monoclinic TiGe2O6 (space group C2/c) / DFT (r2SCAN) / vibrational contribution to the entropy at 50 K 10.8 J/(mol K) / vibrational contribution to the entropy at 100 K 39.6 J/(mol K) / vibrational contribution to the entropy at 200 K 103.5 J/(mol K) / vibrational contribution to the entropy at 298 K 160.2 J/(mol K) / vibrational contribution to the entropy at 600 K 288.0 J/(mol K) / vibrational contribution to the entropy at 1000 K 394.2 J/(mol K)
Ni2W(CN)8 (space group I4/mcm) / DFT (r2SCAN) / vibrational contribution to the entropy at 50 K 25 J/(mol K) / vibrational contribution to the entropy at 100 K 82 J/(mol K) / vibrational contribution to the entropy at 200 K 207 J/(mol K) / vibrational contribution to the entropy at 298 K 321 J/(mol K) / vibrational contribution to the entropy at 600 K 572 J/(mol K) / vibrational contribution to the entropy at 1000 K 781 J/(mol K)
tetragonal AgZn2InTe4 (space group I-42m) / r2SCAN+rVV10 / vibrational contribution to the entropy at 50 K 68.8 J/(mol K) / vibrational contribution to the entropy at 100 K 156.0 J/(mol K) / vibrational contribution to the entropy at 200 K 276.0 J/(mol K) / vibrational contribution to the entropy at 298 K 352.0 J/(mol K) / vibrational contribution to the entropy at 600 K 489.6 J/(mol K) / vibrational contribution to the entropy at 1000 K 591.2 J/(mol K)
LiNbO3-type zinc metagermanate (ZnGeO3) / DFT (r2SCAN) / vibrational contribution to the entropy at 50 K 3.5 J/(mol K) / vibrational contribution to the entropy at 100 K 17.5 J/(mol K) / vibrational contribution to the entropy at 200 K 53.5 J/(mol K) / vibrational contribution to the entropy at 298 K 86.5 J/(mol K) / vibrational contribution to the entropy at 600 K 160.5 J/(mol K) / vibrational contribution to the entropy at 1000 K 221.0 J/(mol K)
cubic Ti4Co7Ge6 (space group Im-3m) / DFT (r2SCAN) / vibrational contribution to the entropy at 50 K 26 J/(mol K) / vibrational contribution to the entropy at 100 K 122 J/(mol K) / vibrational contribution to the entropy at 200 K 323 J/(mol K) / vibrational contribution to the entropy at 298 K 471 J/(mol K) / vibrational contribution to the entropy at 600 K 753 J/(mol K) / vibrational contribution to the entropy at 1000 K 966 J/(mol K)
Zn2(SeO3)F2 (space group Pnma) / DFT (r2SCAN) / vibrational contribution to the entropy at 50 K 12.0 J/(mol K) / vibrational contribution to the entropy at 100 K 47.2 J/(mol K) / vibrational contribution to the entropy at 200 K 121.6 J/(mol K) / vibrational contribution to the entropy at 298 K 180.8 J/(mol K) / vibrational contribution to the entropy at 600 K 304.0 J/(mol K) / vibrational contribution to the entropy at 1000 K 402.4 J/(mol K)
rhombohedral AgBi2RuO6 (space group R3) / DFT (r2SCAN) / vibrational contribution to the entropy at 50 K 41 J/(mol K) / vibrational contribution to the entropy at 100 K 99 J/(mol K) / vibrational contribution to the entropy at 200 K 198 J/(mol K) / vibrational contribution to the entropy at 298 K 275 J/(mol K) / vibrational contribution to the entropy at 600 K 433 J/(mol K) / vibrational contribution to the entropy at 1000 K 557 J/(mol K)
monoclinic MnB2S4O16 (space group P21/c) / r2SCAN+U / vibrational contribution to the entropy at 50 K 37 J/(mol K) / vibrational contribution to the entropy at 100 K 104 J/(mol K) / vibrational contribution to the entropy at 200 K 237 J/(mol K) / vibrational contribution to the entropy at 298 K 352 J/(mol K) / vibrational contribution to the entropy at 600 K 635 J/(mol K) / vibrational contribution to the entropy at 1000 K 892 J/(mol K)
cubic gold(I) sulfide (Au2S) (space group Pn-3m) / DFT (r2SCAN) / vibrational contribution to the entropy at 50 K 40.2 J/(mol K) / vibrational contribution to the entropy at 100 K 70.2 J/(mol K) / vibrational contribution to the entropy at 200 K 108.6 J/(mol K) / vibrational contribution to the entropy at 298 K 134.7 J/(mol K) / vibrational contribution to the entropy at 600 K 184.5 J/(mol K) / vibrational contribution to the entropy at 1000 K 222.3 J/(mol K) [observed: standard entropy = 128 J/(mol K) (298.15 K, temperature dependence of solid-state galvanic cell EMF)]
rhombohedral ZnMnCr2O6 (space group R3) / r2SCAN+U / vibrational contribution to the entropy at 50 K 4 J/(mol K) / vibrational contribution to the entropy at 100 K 25 J/(mol K) / vibrational contribution to the entropy at 200 K 87 J/(mol K) / vibrational contribution to the entropy at 298 K 150 J/(mol K) / vibrational contribution to the entropy at 600 K 295 J/(mol K) / vibrational contribution to the entropy at 1000 K 416 J/(mol K)
tetragonal Ti2Ni2SnSb (space group I-42d) / DFT (r2SCAN) / vibrational contribution to the entropy at 50 K 12.0 J/(mol K) / vibrational contribution to the entropy at 100 K 51.6 J/(mol K) / vibrational contribution to the entropy at 200 K 127.8 J/(mol K) / vibrational contribution to the entropy at 298 K 181.2 J/(mol K) / vibrational contribution to the entropy at 600 K 282.0 J/(mol K) / vibrational contribution to the entropy at 1000 K 357.6 J/(mol K)
rhombohedral Y6AsO12 (space group R-3) / DFT (r2SCAN) / vibrational contribution to the entropy at 50 K 21 J/(mol K) / vibrational contribution to the entropy at 100 K 87 J/(mol K) / vibrational contribution to the entropy at 200 K 245 J/(mol K) / vibrational contribution to the entropy at 298 K 382 J/(mol K) / vibrational contribution to the entropy at 600 K 674 J/(mol K) / vibrational contribution to the entropy at 1000 K 908 J/(mol K)
BaPt(AsO4)2 (space group P-3) / DFT (r2SCAN) / vibrational contribution to the entropy at 50 K 25 J/(mol K) / vibrational contribution to the entropy at 100 K 77 J/(mol K) / vibrational contribution to the entropy at 200 K 174 J/(mol K) / vibrational contribution to the entropy at 298 K 252 J/(mol K) / vibrational contribution to the entropy at 600 K 426 J/(mol K) / vibrational contribution to the entropy at 1000 K 569 J/(mol K)
triclinic sodium disulfate (Na2S2O7) (space group P-1) / DFT (r2SCAN) / vibrational contribution to the entropy at 50 K 22 J/(mol K) / vibrational contribution to the entropy at 100 K 69 J/(mol K) / vibrational contribution to the entropy at 200 K 154 J/(mol K) / vibrational contribution to the entropy at 298 K 220 J/(mol K) / vibrational contribution to the entropy at 600 K 368 J/(mol K) / vibrational contribution to the entropy at 1000 K 495 J/(mol K) [observed: standard entropy = 202.1 J/(mol K) (298 K)]
rhombohedral Ba2NBr (space group R-3m) / r2SCAN+rVV10 / vibrational contribution to the entropy at 50 K 29.2 J/(mol K) / vibrational contribution to the entropy at 100 K 73.6 J/(mol K) / vibrational contribution to the entropy at 200 K 132.4 J/(mol K) / vibrational contribution to the entropy at 298 K 170.0 J/(mol K) / vibrational contribution to the entropy at 600 K 238.0 J/(mol K) / vibrational contribution to the entropy at 1000 K 288.8 J/(mol K)
marcasite-type iron diphosphide (FeP2) (space group Pnnm) / DFT (r2SCAN) / vibrational contribution to the entropy at 50 K 0.6 J/(mol K) / vibrational contribution to the entropy at 100 K 6.6 J/(mol K) / vibrational contribution to the entropy at 200 K 28.5 J/(mol K) / vibrational contribution to the entropy at 298 K 50.1 J/(mol K) / vibrational contribution to the entropy at 600 K 96.3 J/(mol K) / vibrational contribution to the entropy at 1000 K 133.2 J/(mol K)
PtGeSe4 (space group C2/m) / r2SCAN+rVV10 / vibrational contribution to the entropy at 50 K 19.8 J/(mol K) / vibrational contribution to the entropy at 100 K 66.6 J/(mol K) / vibrational contribution to the entropy at 200 K 147.0 J/(mol K) / vibrational contribution to the entropy at 298 K 202.2 J/(mol K) / vibrational contribution to the entropy at 600 K 303.6 J/(mol K) / vibrational contribution to the entropy at 1000 K 379.2 J/(mol K)
tetragonal Zr3Si (space group P42/n) / DFT (r2SCAN) / vibrational contribution to the entropy at 50 K 10.0 J/(mol K) / vibrational contribution to the entropy at 100 K 39.2 J/(mol K) / vibrational contribution to the entropy at 200 K 90.4 J/(mol K) / vibrational contribution to the entropy at 298 K 126.0 J/(mol K) / vibrational contribution to the entropy at 600 K 192.8 J/(mol K) / vibrational contribution to the entropy at 1000 K 243.2 J/(mol K)
hexagonal RbCd(CO3)F (space group P-6c2) / DFT (r2SCAN) / vibrational contribution to the entropy at 50 K 23.8 J/(mol K) / vibrational contribution to the entropy at 100 K 67.2 J/(mol K) / vibrational contribution to the entropy at 200 K 135.1 J/(mol K) / vibrational contribution to the entropy at 298 K 182.7 J/(mol K) / vibrational contribution to the entropy at 600 K 281.4 J/(mol K) / vibrational contribution to the entropy at 1000 K 363.3 J/(mol K)
cubic Ba2HfSnO6 (space group Fm-3m) / DFT (r2SCAN) / vibrational contribution to the entropy at 50 K 19 J/(mol K) / vibrational contribution to the entropy at 100 K 69 J/(mol K) / vibrational contribution to the entropy at 200 K 166 J/(mol K) / vibrational contribution to the entropy at 298 K 242 J/(mol K) / vibrational contribution to the entropy at 600 K 398 J/(mol K) / vibrational contribution to the entropy at 1000 K 521 J/(mol K)
BiInO3 (space group Pna21) / DFT (r2SCAN) / vibrational contribution to the entropy at 50 K 13.5 J/(mol K) / vibrational contribution to the entropy at 100 K 39.0 J/(mol K) / vibrational contribution to the entropy at 200 K 88.0 J/(mol K) / vibrational contribution to the entropy at 298 K 126.5 J/(mol K) / vibrational contribution to the entropy at 600 K 205.5 J/(mol K) / vibrational contribution to the entropy at 1000 K 267.5 J/(mol K)
hexagonal Zr5Pb3O (space group P63/mcm) / DFT (r2SCAN) / vibrational contribution to the entropy at 50 K 40.5 J/(mol K) / vibrational contribution to the entropy at 100 K 122.4 J/(mol K) / vibrational contribution to the entropy at 200 K 248.4 J/(mol K) / vibrational contribution to the entropy at 298 K 332.1 J/(mol K) / vibrational contribution to the entropy at 600 K 485.1 J/(mol K) / vibrational contribution to the entropy at 1000 K 598.5 J/(mol K)
cubic Mg6ZrS8 (space group Fm-3m) / DFT (r2SCAN) / vibrational contribution to the entropy at 50 K 20 J/(mol K) / vibrational contribution to the entropy at 100 K 96 J/(mol K) / vibrational contribution to the entropy at 200 K 267 J/(mol K) / vibrational contribution to the entropy at 298 K 394 J/(mol K) / vibrational contribution to the entropy at 600 K 642 J/(mol K) / vibrational contribution to the entropy at 1000 K 831 J/(mol K)
monoclinic strontium selenite (SrSeO3) (space group P21/c) / r2SCAN+rVV10 / vibrational contribution to the entropy at 50 K 15.0 J/(mol K) / vibrational contribution to the entropy at 100 K 42.5 J/(mol K) / vibrational contribution to the entropy at 200 K 90.0 J/(mol K) / vibrational contribution to the entropy at 298 K 126.5 J/(mol K) / vibrational contribution to the entropy at 600 K 202.0 J/(mol K) / vibrational contribution to the entropy at 1000 K 263.0 J/(mol K) [observed: SrSeO3 (phase not stated): standard entropy = 104.7 J/(mol K) (single crystal, 298.15 K, derived from solubility product and reaction enthalpy, uncertainty 14.6, solubility and calorimetry)]
cubic Tl2TiCl6 (space group Fm-3m) / r2SCAN+rVV10 / vibrational contribution to the entropy at 50 K 94.5 J/(mol K) / vibrational contribution to the entropy at 100 K 184.5 J/(mol K) / vibrational contribution to the entropy at 200 K 309.6 J/(mol K) / vibrational contribution to the entropy at 298 K 391.5 J/(mol K) / vibrational contribution to the entropy at 600 K 543.6 J/(mol K) / vibrational contribution to the entropy at 1000 K 657.0 J/(mol K)
CuTaO3F (space group P-1) / DFT (r2SCAN) / vibrational contribution to the entropy at 50 K 9.6 J/(mol K) / vibrational contribution to the entropy at 100 K 33.0 J/(mol K) / vibrational contribution to the entropy at 200 K 84.0 J/(mol K) / vibrational contribution to the entropy at 298 K 126.0 J/(mol K) / vibrational contribution to the entropy at 600 K 216.0 J/(mol K) / vibrational contribution to the entropy at 1000 K 288.6 J/(mol K)
orthorhombic CsCdAuS2 (space group Cmme) / r2SCAN+rVV10 / vibrational contribution to the entropy at 50 K 53.0 J/(mol K) / vibrational contribution to the entropy at 100 K 105.0 J/(mol K) / vibrational contribution to the entropy at 200 K 175.0 J/(mol K) / vibrational contribution to the entropy at 298 K 221.0 J/(mol K) / vibrational contribution to the entropy at 600 K 305.5 J/(mol K) / vibrational contribution to the entropy at 1000 K 368.5 J/(mol K)
orthorhombic Fe5Ga (space group Cmmm) / DFT (r2SCAN) / vibrational contribution to the entropy at 50 K 8.4 J/(mol K) / vibrational contribution to the entropy at 100 K 41.4 J/(mol K) / vibrational contribution to the entropy at 200 K 112.2 J/(mol K) / vibrational contribution to the entropy at 298 K 164.4 J/(mol K) / vibrational contribution to the entropy at 600 K 264.0 J/(mol K) / vibrational contribution to the entropy at 1000 K 339.6 J/(mol K)
CuZnRhF6 (space group P42nm) / DFT (r2SCAN) / vibrational contribution to the entropy at 50 K 18.0 J/(mol K) / vibrational contribution to the entropy at 100 K 64.8 J/(mol K) / vibrational contribution to the entropy at 200 K 159.3 J/(mol K) / vibrational contribution to the entropy at 298 K 232.2 J/(mol K) / vibrational contribution to the entropy at 600 K 377.1 J/(mol K) / vibrational contribution to the entropy at 1000 K 488.7 J/(mol K)
orthorhombic holmium(III) sulfide (Ho2S3) (space group Pnma) / DFT (r2SCAN) / vibrational contribution to the entropy at 50 K 16.0 J/(mol K) / vibrational contribution to the entropy at 100 K 50.5 J/(mol K) / vibrational contribution to the entropy at 200 K 112.5 J/(mol K) / vibrational contribution to the entropy at 298 K 157.0 J/(mol K) / vibrational contribution to the entropy at 600 K 240.5 J/(mol K) / vibrational contribution to the entropy at 1000 K 303.0 J/(mol K)
orthorhombic calcium chlorite (Ca(ClO2)2) (space group Ccce) / r2SCAN+rVV10 / vibrational contribution to the entropy at 50 K 9.8 J/(mol K) / vibrational contribution to the entropy at 100 K 40.6 J/(mol K) / vibrational contribution to the entropy at 200 K 105.7 J/(mol K) / vibrational contribution to the entropy at 298 K 156.1 J/(mol K) / vibrational contribution to the entropy at 600 K 261.1 J/(mol K) / vibrational contribution to the entropy at 1000 K 345.8 J/(mol K)
SrYScTe4 (space group P2/m) / r2SCAN+rVV10 / vibrational contribution to the entropy at 50 K 46.9 J/(mol K) / vibrational contribution to the entropy at 100 K 124.6 J/(mol K) / vibrational contribution to the entropy at 200 K 230.3 J/(mol K) / vibrational contribution to the entropy at 298 K 296.8 J/(mol K) / vibrational contribution to the entropy at 600 K 417.2 J/(mol K) / vibrational contribution to the entropy at 1000 K 506.1 J/(mol K)